Computed values

[r2SCANh] CdS (R3m, rhombohedral), P = 4.5 GPa: theoretical direct gap Eg,dir = 2.346 eV; vs experimental value: CdS (P63mc) at ambient pressure: band gap = 2.4 eV (bulk)
[B1WC] Ag2CdSnSe4 (I-42m): theoretical direct gap Eg,dir = 0.651 eV
[DSH] MgMoN2 (P63/mmc), -4.5% biaxial strain in the (10-10) plane, other dimensions held: theoretical direct gap Eg,dir = 2.160 eV
[MN15] SbAs3Se6 (P21/m), -1.6% uniaxial strain along [100]: theoretical direct gap Eg,dir = 2.450 eV
[r2SCAN+D3(BJ)] C6H12N2PdS4 (P-1), at 3 GPa: theoretical direct gap Eg,dir = 2.431 eV
[B1WC] Ba4CaO5 (I4/m, tetragonal): theoretical direct gap Eg,dir = 3.440 eV
[GW (G₀W₀@r2SCAN)] C9H7N5 (P-1, triclinic), P = 4.5 GPa: theoretical direct gap Eg,dir = 5.707 eV
[DFT (LDA)] Cs3KAu2AsP (Pm, monoclinic), (001) in-plane biaxial strain of +1%: theoretical direct gap Eg,dir = 0.764 eV
[AM05] Al6N5As (R3, rhombohedral), +1% (0001) biaxial strain, out-of-plane dimension fixed: theoretical direct gap Eg,dir = 2.043 eV
[DFT-PBEsol] Ga2SeSTe (Cc, monoclinic): theoretical direct gap Eg,dir = 1.835 eV
[HSE06+D3] CH3GeNO (Pnma, orthorhombic): theoretical direct gap Eg,dir = 6.567 eV
[DD-RSH-CAM] KIF6 (R-3, rhombohedral): theoretical direct gap Eg,dir = 7.697 eV
[DFT-r2SCAN] K2NiCl4 (P4/mmm, tetragonal) (remark: doubtful: two programs disagree under PBEsol): theoretical direct gap Eg,dir = 0.947 eV
[LDA+SOC] TaSe2H (R3m, rhombohedral): theoretical direct gap Eg,dir = 1.713 eV
[QSGW] AlBN2 (P-6m2, hexagonal): theoretical direct gap Eg,dir = 5.373 eV
[DFT-r2SCAN] Ru2As2TeSe (P-1, triclinic), P = 6 GPa: theoretical direct gap Eg,dir = 1.178 eV
[DFT-PBEsol] LaYO3 (P3m1, trigonal), -2.25% (0001) biaxial strain, out-of-plane dimension fixed: theoretical direct gap Eg,dir = 4.382 eV
[DFT-HSE06] Bi2SSe2(001) slab (Pnma, orthorhombic), d_slab = 5.8 Å: theoretical direct gap Eg,dir = 1.545 eV
[HSEsol] Ga4Al3In3P4Sb6 (Cm, monoclinic), P = 1.5 GPa: theoretical direct gap Eg,dir = 0.641 eV
[M08-SO] CdZnIn4O8 (R3m, rhombohedral), (0001) in-plane biaxial strain of +0.8%: theoretical direct gap Eg,dir = 4.787 eV
[HSE06+D3] TeP2O6F2 (P-3, trigonal), (0001) in-plane biaxial strain of +2%: theoretical direct gap Eg,dir = 4.971 eV, E(ε) − E(0) = 1.393 meV atom⁻¹, average in-plane stress (σxx + σyy)/2 (tensile > 0) = 0.946 GPa
[DFT-HSE06] SiGe (I-4, tetragonal): theoretical direct gap Eg,dir = 1.854 eV, hole eff. mass (directional harmonic avg.) = 0.168 m_0
[DFT (LDA)] KInO2 (P63/mmc, hexagonal), same cell size and shape as KRhO2: theoretical direct gap Eg,dir = 3.001 eV
[HSE12] brannerite-type ZnV2O6 (C2/m, monoclinic), +2% uniaxial strain parallel to [001]: theoretical direct gap Eg,dir = 4.237 eV; vs experimental value: unstrained ZnV2O6 (C2/m): smallest direct gap = 2.6 eV (powder, diffuse reflectance)
[DFT-HSE06] AlInF4 (C2/c, monoclinic) (remark: doubtful): theoretical direct gap Eg,dir = 3.942 eV
[DFT-HSE06] HfSnGe2O8 (Cmmm, orthorhombic): theoretical direct gap Eg,dir = 3.700 eV
[HSE06+D3(BJ)] W3MoS8 (Pm, monoclinic), ultrathin sheet, thickness of 2 layers: theoretical direct gap Eg,dir = 2.213 eV; vs experimental value: Mo0.25W0.75S2 (alloy, P63/mmc): band gap = 2.27 eV (1 layer, 300 K, scanning tunnelling spectroscopy)
[DD-r2SCANH] Na3Mn2BiO6 (C2, monoclinic), (001) in-plane biaxial strain of +0.75%: theoretical direct gap Eg,dir = 2.700 eV, max. atomic spin moment ms = 3.771 μB
[DFT-HSE06] wurtzite CdO, uniaxially strained by +2% along [11-20], zero transverse strain: theoretical direct gap Eg,dir = 1.103 eV; vs experimental value: unstrained CdO (cubic, Fm-3m): smallest direct gap = 2.27 eV
[DD-RSH-CAM] wurtzite ZnSe, (11-20) in-plane biaxial strain of +2%: theoretical direct gap Eg,dir = 2.608 eV; vs experimental value: unstrained ZnSe (wurtzite, P63mc): band gap = 2.8 eV
[HSEsol] C14H16N2S6 (P-1, triclinic), P = 4 GPa: theoretical direct gap Eg,dir = 1.776 eV
[DFT-PBEsol] In5P3As2 (I-4m2): theoretical direct gap Eg,dir = 0.151 eV; vs experimental value: In5P3As2 (alloy, F-43m): band gap = 0.93 eV (film, 4 K, photoluminescence)